At the r²SCAN+SOC level, electron transport in Sn2SeS3 in Pm, #6 shows a thermopower at 900 K for a doping level of 1e+18 cm⁻³ of -692 uV/K, a thermopower at 900 K for a doping level of 1e+19 cm⁻³ of -497 uV/K, a thermopower at 900 K for a doping level of 1e+20 cm⁻³ of -302 uV/K and a thermopower at 900 K for a doping level of 1e+21 cm⁻³ of -124 uV/K.
At the GAM level, MgTiIrGa in F-43m (remark: doubtful: it includes the strain energy of another functional's geometry) shows a ΔHf of -0.5 eV atom⁻¹.
At the DFT (PBEsol) level, Rb2KAg3Sb2 in R-3m (-1% biaxial strain in the (10-10) plane) shows a cell volume per atom of 32 Å^3/atom.
According to DFT (r2SCAN), Rh2VTi in Amm2, #38 has a density of states at the Fermi energy of 0.52 per eV per atom.
According to HSE06+SOC, holes in BaLa2Se4 in I-42d has a peak τ-scaled power factor σS²/τ at room temperature of 16 ×10¹⁰ W/(m K² s), a peak τ-scaled power factor σS²/τ at 600 K of 34 ×10¹⁰ W/(m K² s) and a peak τ-scaled power factor σS²/τ at 900 K of 44 ×10¹⁰ W/(m K² s).
According to r²SCAN+U, Tl2ZnV3F12 in C2/m has a cell volume per atom of 16 Å^3/atom.
According to DFT (r2SCAN), InZrCu2 in P63/mmc, #194 has an intraband plasma frequency of 3.52 eV, an rms electron group velocity at EF of 4.72 ×10⁵ m/s, an electrical resistivity times electron MFP of 19.8 ×10⁻¹⁶ Ω m², a plasma frequency along the direction where it is lowest of 3.30 eV, a Drude plasma energy (maximum over directions) of 3.93 eV and a ρλ product along the best axis of 15.1 ×10⁻¹⁶ Ω m².
At the DFT (r2SCAN) level, KNa3Au2P2 in Pm shows a cell volume per atom of 23 Å^3/atom.
At the DFT (PBEsol) level, the Pd5Rh (110) surface in P4/mmm, #123 (7.7 Å film) shows a work function Φ of 5.2 eV.
At the DFT (PBEsol) level, YCdRbBrCl5 in P1, #1 shows a compression modulus of 14 GPa.
According to DFT (r2SCAN), Co7W in P-6m2, #187 (at 600 K) has a wavenumber below which vibrational modes carry 50% of the heat current of 89 cm-1 and a wavenumber below which vibrational modes carry 90% of the heat current of 209 cm-1.
According to DFT (r2SCAN), Nd3NaGeS7 in P63, #173 has an average QTAIM charge of Na of 0.82 e, an average QTAIM charge of Nd of 1.99 e, an average QTAIM charge of Ge of 1.44 e and an average QTAIM charge of S of -1.18 e.
According to r²SCAN+rVV10 with HSE06 band edges, a film of orthorhombic CsCuO (110) on rhombohedral La2GeI2 (0001) has a VBO (CsCuO relative to La2GeI2) of 0.109 eV and a CBO (CsCuO relative to La2GeI2) of 1.66 eV.
At the r²SCAN+SOC level, SnScAgS4 in Imma, #74 (remark: The undoped crystal's own electrons and holes change the coefficient by 10 μV/K or more up to 10¹⁹ per cm³ at 600 K and up to 10²⁰ at 900 K, and the second set's often at heavier doping and lower temperature too. Those values, of which some even have their sign reversed, hang on the gap, and on giving electrons and holes the same relaxation time. r2SCAN usually makes a gap too narrow. HSE06 gives these bands a gap of 0.92 eV) shows a thermoelectric power of the undoped crystal at room temperature of -316 uV/K, a thermoelectric power of the undoped crystal at 600 K of -155 uV/K and a thermoelectric power of the undoped crystal at 900 K of -104 uV/K.
According to DFT (r2SCAN), CrNdAsO in P4/nmm, #129 (remark: 4f moments left out) has a maximum local magnetic moment of 3.04 Bohr magnetons, a magnetization of 0.00 T, a Fermi-level spin polarization magnitude of 0.00 % and an energy change from FM to the most stable non-FM ordering of -153 meV per magnetic atom.
In experiments on RhV (P4/mmm), the volume is 13.58 Å³/atom (diffraction). At the DFT (r2SCAN) level, L10 RhV shows a cell volume per atom of 13 Å^3/atom.
According to r²SCAN+rVV10, a SnS/ZrNI van der Waals heterostructure has an interface binding energy of 16.28 meV/Å^2, an interlayer spacing of 3.589 Å and an interface dipole potential step of 0.122 eV.
According to DFT (r2SCAN), the (001) surface of Cu[B(OH)4]Cl in P4/n (ending in Cl over 4 H) has a surface energy per unit area of 0.1 J m⁻².
At the DFT (r2SCAN) level, the AlCuTeS (102) surface in I212121, #24 shows a surface energy per unit area of 0.4 J m⁻².
According to DFT (r2SCAN), CaGeSeO6 in P312, #149 has a ΔHf of -1.7 eV atom⁻¹.
At the HSE06+SOC level, the GaP1−xSbx (x = 0.8125)–InAs heterointerface on InAs(001) shows a CBO (InAs relative to GaP0.1875Sb0.8125) of -0.728 eV, a VBO (GaP0.1875Sb0.8125 relative to InAs) of 0.514 eV, a computed Eg(GaP0.1875Sb0.8125) of 0.515 eV and a computed Eg(InAs) of 0.300 eV.
According to r²SCAN+rVV10, NaCuZn2Cl6 in C2/c has a mean atoms-in-molecules (AIM) basin volume for Na of 9.2 Å^3, a mean atoms-in-molecules (AIM) basin volume for Cu of 15.4 Å^3, a mean atoms-in-molecules (AIM) basin volume for Zn of 12.5 Å^3 and a mean atoms-in-molecules (AIM) basin volume for Cl of 30.4 Å^3.
At the r²SCAN+rVV10 level, In3SbSe2 in I4/mmm shows a compression modulus of 60 GPa.
At the DFT (PBEsol) level, SrBaRbO6Cl in R3m, #160 (remark: doubtful) shows a static εr of 11.
At the DFT (r2SCAN) level, AlCuPdZr in P-3m1, #164 shows a reflectivity at 450 nm of 50 %, a reflectivity at 550 nm of 47 %, a reflectivity at 633 nm of 49 % and a reflectivity at 650 nm of 49 %.
According to DFT (r2SCAN), BaGe6N8 in Imm2, #44 (remark: without LO-TO splitting) has an ω_max(Γ) of 911 cm-1.
At the DFT (r2SCAN) level, Al2Y3 in I4/mcm, #140 shows a number of electrons in occupied 4d states per Y atom of 2.0, a normalized first moment of the occupied Y 4d projected density of states about EF of -1.32 eV, a number of electrons in occupied 3p states per Al atom of 2.5 and a normalized first moment of the occupied Al 3p projected density of states about EF of -1.36 eV.
At the DFT-LDA level, AgPtZr in I4mm, #107 shows a cell volume per atom of 17 Å^3/atom.
At the r²SCAN+rVV10 level, Sn2Se2S in Immm, #71 shows a S NQCC (absolute value) of 28.0 MHz and a highest pure quadrupole resonance frequency of sulfur of 14.3 MHz.
At the hybrid DFT (HSE06) level, AuHgCuLa in Amm2, #38 (1 + 1 superlattice) shows an average DOS within approximately ±0.4 eV of the Fermi level of 0.493 states/eV per atom.
At the hybrid DFT (HSE06) level, the Sr2B2O5 (100) surface in P21/c, #14 (outermost layer O, subsurface Sr and O, from the bulk band edges) shows an E_vac − E_CBM of -0.3 eV.
According to DFT (r2SCAN), Ga3Sc10Sb3 in P-62m, #189 has a C11 of 175 GPa, a C12 of 54.2 GPa, a C13 of 34.1 GPa, a C33 of 134 GPa and a C44 of 55.6 GPa.